DFT results

At the DFT (LDA) level, GaBPSb (#156) (+0.8% isotropic strain within the (10-10) plane) shows a lowest optical phonon frequency at Γ (imaginary shown as negative) of 76.70 1/cm.

At the r²SCAN+U level, AlFeBaO4 (#173) shows a largest atomic magnetic moment of 3.75 Bohr magnetons, a volume magnetization μ0M of 0.00 T and an energy by which FM order is favored over the best competing order of -5 meV per magnetic atom.

According to DFT (r2SCAN), high-pressure rhombohedral KClO3 has a maximum phonon frequency ω_max at the Gamma point (no NAC) of 945 1/cm, a wavenumber of the most intense Raman band in the 120–400 cm⁻¹ region of 151 1/cm, a scattering efficiency S of the strongest band at Raman shifts from 120 to 400 cm⁻¹ of 60.5 10⁻⁹ per cm and steradian, a total Raman scattering efficiency in the 120–400 cm⁻¹ range (excluding LO modes) of 65.2 10⁻⁹ per cm and steradian and a peak area of the strongest Raman mode in the 120–400 cm⁻¹ region normalized to the area of the entire spectrum of 21 %. In experiments on KClO3 (P21/m), the highest zone-centre phonon is 982 cm⁻¹ (Raman).

According to r²SCAN+rVV10, KBCN (#46) has a V/N of 18 Å³ per atom.

According to r²SCAN+rVV10, ThAl2 (P6/mmm) has a current spin polarization (I_maj − I_min)/(I_maj + I_min) of 0.0 %, an rms Fermi velocity of 4.91 10⁵ m/s, a minimum plasma energy ħω_p over all directions of 1.89 eV, a resistivity scaling figure of merit ρ0 × λ of 58.9 10⁻¹⁶ Ω m², a ρλ figure of merit along the optimum axis of 54.1 10⁻¹⁶ Ω m² and a resistivity times electron mean free path along the axis where the product is largest of 71.4 10⁻¹⁶ Ω m².

According to PBE+D3(BJ), a sheet of Ni2SeTe (R3m) (1 layer) has a cleavage energy of 0.8 J m⁻².

At the r²SCAN+U+rVV10 level, cubic perovskite MnCsF3 shows a largest atomic magnetic moment of 4.29 Bohr magnetons, a volume magnetization μ0M of 0.00 T and an energy by which FM order is favored over the best competing order of -24 meV per magnetic atom. Measurements on it find an ordered moment of 4.77 μB (for Mn, 10 K, neutron powder diffraction).

At the DFT-PBEsol level, Al2W3TiC2 (#156) shows a compression modulus of 195 GPa.

At the DFT (LDA) level, InAlP2 (P3m1) shows a hole conductivity effective mass (directional harmonic mean) of 0.296 m_0.

According to DFT (LDA), a sheet of PbZrSe2Te (remark: doubtful: the gap is so narrow that the bands may be crossed or inverted) has a calculated lowest direct bandgap of 0.573 eV.

According to DFT (r2SCAN), pyrite FeS2 (Pa-3) (no spin) has a V/N of 13 Å³ per atom. Experimentally, FeS2 (Pa-3) has a volume of 13.25 Å³/atom (diffraction).

At the hybrid DFT (HSE06) level, YHSe (P-6m2) shows a V/N of 17 Å³ per atom.

According to DFT (r2SCAN), NiAs-type CrSe (#194) has a largest atomic magnetic moment of 3.71 Bohr magnetons, a volume magnetization μ0M of 1.21 T, a Fermi-level spin polarization magnitude of 100 % and an energy by which FM order is favored over the best competing order of 28.2 meV per magnetic atom. In experiments on CrSe (P63/mmc), the ordered moment is 2.9 μB (powder, for Cr, in the basal plane, neutron diffraction).

At the hybrid DFT (HSE06) level, wurtzite BP (-2.4% isotropic strain within the (11-20) plane) shows a calculated lowest direct bandgap of 3.259 eV. In the lab, BP (F-43m) shows a smallest direct gap of 4.25 eV (film, photo- and electroreflectance).

According to DFT (r2SCAN), MnGe4Te5 (#31) has a crystallographic density Dx of 5.61 g/cm3, an energy relative to competing phases of 40 meV/atom and an E_coh of 3.14 eV/atom.

According to PBEsol, at 300 K with vibrations, LiSi (I41/a) has a finite-temperature volume V at 300 K (DFT-PBEsol, vibrations included) of 15.63 Å³ per atom. Experimentally, it has a volume of 15.70 Å³/atom (293 K, diffraction).